Q: What does r2SCAN+rVV10 give for Ba3In4Bi2 (C2/m)?
A: The C11 is 44.8 GPa, the C12 is 31.9 GPa, the C13 is 7.9 GPa, the C22 is 72.4 GPa, the C23 is 24.9 GPa and the C33 is 64.3 GPa.

Task: estimate the r2SCAN with HSE06 band edges result for C vacancy in rhombohedral Al4C3 (R-3m) (site 6c at 0 0 0.22) (remark: further charges may be stable).
Answer: charge-state transition level (2+/+) referenced to the VBM 1.57 eV, charge-state transition level (2+/+) under the CBM 0.59 eV, charge-state transition level (+/0) referenced to the VBM 1.95 eV and charge-state transition level (+/0) under the CBM 0.20 eV

Q: What does r2SCAN+SOC give for BaAuSn (P63/mmc) (+0.75% biaxial strain in the (11-20) plane)?
A: The volume per atom is 32.2 Å3/atom.

Task: estimate the r²SCAN result for Cu2C5NH4SCl (Pc).
Answer: number of 2p electrons per carbon atom in filled states 2.6, C 2p-band center vs. VBM (occupied states) -6.30 eV, number of 3p electrons per sulfur atom in filled states 4.5, S 3p-band center vs. VBM (occupied states) -4.73 eV, number of 3p electrons per chlorine atom in filled states 5.6 and Cl 3p-band center vs. VBM (occupied states) -4.19 eV

Task: estimate the r2SCAN+rVV10 result for ScHCl (R-3m).
Answer: bulk modulus B0 41 GPa

Q: What does r2SCANh give for CaAl9Bi2Sb7Te (R3m)?
A: The volume per atom is 30.1 Å3/atom.

Q: What does r2SCAN+U give for ErCu(TeO3)2Br (P21/c)?
A: The volume per atom is 16.8 Å3/atom.
Experimentally, it has a volume of 16.88 Å³/atom (293 K, diffraction).

Task: estimate the r2SCAN+rVV10 result for cubic Cu2O(110) with a tetragonal BaTiO3(100) overlayer.
Answer: shortest interatomic distance across the interface 1.86 Å

Q: What does r2SCAN+U give for Ca8Mn5Ti3O24 (P4/mmm)?
A: The net spin moment is 0.07 μB/atom.

Task: estimate the GGA-PBEsol result for Li2Mg (Cmcm).
Answer: volume per atom 20.2 Å3/atom

Task: estimate the r²SCAN result for Y3Cu2Sn4 (C2/m).
Answer: C44 39.9 GPa, C55 28.5 GPa, C66 61.2 GPa, C15 -1.2 GPa, C25 17.2 GPa and C35 -11.4 GPa

Q: What does vdW-DF2 give for the point defect W_Ag in orthorhombic AgCNS (12.5% W doping) (remark: doubtful)?
A: The net magnetic moment of the simulation cell (spin only) is 1 Bohr magnetons and the largest atomic spin magnetic moment is 0.414 Bohr magnetons.

Q: What does G0W0 with spin-orbit coupling give for CdSbAs (C2)?
A: The theoretical energy band gap is 0.56 eV.

Task: estimate the r2SCAN shifted to the HSE06 gap result for Ca6Pb2NF (Fm-3m).
Answer: n∞ 3.74, optical permittivity ε_opt 14.0, index of refraction at 589 nm 3.58, direct absorption onset at α = 1 μm⁻¹ 0.64 eV, theoretical onset energy in excess of the band gap Eg 0.01 eV and direct absorption onset at α = 10 μm⁻¹ 1.16 eV

Task: estimate the r²SCAN result for Hf4ZnGa3 (Pmm2).
Answer: optical absorption per unit volume of a small spherical particle in water between 400 and 700 nm 19 μm²/μm³ and optical absorption per unit volume of a small spherical particle in water between 700 and 1350 nm 6.9 μm²/μm³

Task: estimate the optPBE-vdW result for B2 KH (+2.4% (001) biaxial strain).
Answer: volume per atom 20.5 Å3/atom
Experiment gives unstrained KH (Fm-3m) a volume of 23.15 Å³/atom (diffraction).